Calculated properties

3R-CaSi₂ (R3̄m, rhombohedral), at a pressure of 1 GPa
functional: GGA-PBE
electronic density of states near the Fermi level (within about 0.2 eV): 0.229 states/eV per atom
mean Fermi speed: 4.026 10⁵ m/s

Cu₂MnSn (Fm3̄m, cubic)
functional: r²SCAN
formation energy from the elements: 0.01 eV per atom

B₃N₂P (I4̄m2, tetragonal)
functional: GGA-PBEsol
formation energy from the elements: -0.62 eV per atom

ThOS (P4/nmm)
functional: r²SCAN
volume per atom: 17.9 Å³/atom
experimental value: volume = 17.62 Å³/atom (100 K, diffraction)